Computed values

1. orthorhombic Ti₃GaC [Cmmm]: GGA-PBEsol DOS within ~0.4 eV of EF 0.680 states/eV per atom
2. infinite-layer SrCuO₂, (100) slab, terminated by half a layer of CuO, with SrO beneath: r²SCAN work function Φ 5.02 eV
3. Sr2AgCuO4 [P4/mmm]: r²SCAN closest Cu–O contact distance 1.90 Å, closest Ag–O contact distance 2.17 Å, closest Sr–O contact distance 2.65 Å
4. Sr4ZnIn [P4/mmm], -1.2% uniaxial strain along [001]: HSE06 calculated E_gap 0.00 eV
5. orthorhombic SrNi₂Al₃ [Cmcm]: r²SCAN stiffness coefficient c11 125 GPa, stiffness coefficient c12 78.4 GPa, stiffness coefficient c13 37.7 GPa, stiffness coefficient c22 156 GPa, stiffness coefficient c23 55.5 GPa, stiffness coefficient c33 206 GPa
6. BaPdSn3 [I4mm], (100) surface, 9.8 Å film: HSE06 calculated E_gap 0.00 eV
7. cubic ScTiZn₂ [Fm-3m]: r²SCAN average QTAIM atomic volume of Sc 11.6 Å³, average QTAIM atomic volume of Ti 13.8 Å³, average QTAIM atomic volume of Zn 21.3 Å³
8. tetragonal TaTi₃CN₃ [P4mm]: PBEsol+DMFT highest long-lived on-site d-electron moment in the paramagnetic (PM) phase 0.096 μB, largest instantaneous d-shell moment m_inst 1.478 μB, quasiparticle mass enhancement 1.137
9. α-quartz GeO2 [P3121], electrons: r²SCAN + SOC Seebeck coefficient at 300 K and a carrier concentration of 1e+18 cm⁻³ -381 μV/K, Seebeck coefficient at 300 K and a carrier concentration of 1e+19 cm⁻³ -192 μV/K, Seebeck coefficient at 300 K and a carrier concentration of 1e+20 cm⁻³ -58 μV/K
10. monoclinic CsHBrI [Pm]: r²SCAN lowest zone-centre optic mode frequency (negative when imaginary) 27.01 1/cm, direction-averaged optical dielectric constant 2.646, n∞ (orientational average) 1.627
11. trigonal Li₂Mg₃VMo₆N₁₂ [P-31m], j: 0.3, double counting: fixed, bands: r2scan, kelvin: 600: r²SCAN+DMFT at 600 K with J = 0.3 eV and a fixed double counting percentage of magnetic-ion-derived states at the poorer edge of the DMFT gap Eg, reported as 0 if Eg is zero or set by a wide band 0.00 %
12. Fdd2 Sr₃As₄ (010)/Fddd RuAl₂ (001) heterojunction: r²SCAN+rVV10 with HSE06 band edges valence band offset ΔEv (positive if lower in RuAl₂) -0.88 eV, conduction band offset ΔEc (positive if lower in RuAl₂) -0.34 eV
13. monoclinic Mg₈InGa₂ [C2/m]: r²SCAN closest Mg–Ga contact distance 2.75 Å, closest Mg–In contact distance 2.98 Å
14. hexagonal YPd₂Si [P6₃/mmc], (10-10) slab, slab thickness = 7.3 Å: GGA-PBEsol work function Φ 3.68 eV
15. monoclinic Cd₃ZnSe₃Te [Pm], (010) plane strained biaxially by -1.6%: GGA-PBEsol (remark: without LO-TO splitting) highest phonon wavenumber at q = 0 (without LO–TO splitting) 220 1/cm
16. SnWO4 [P213]: r²SCANh (remark: without LO-TO splitting) highest phonon wavenumber at q = 0 (without LO–TO splitting) 992 1/cm; vs measured: highest zone-centre phonon 955.8 cm⁻¹ (Raman and infrared spectroscopy)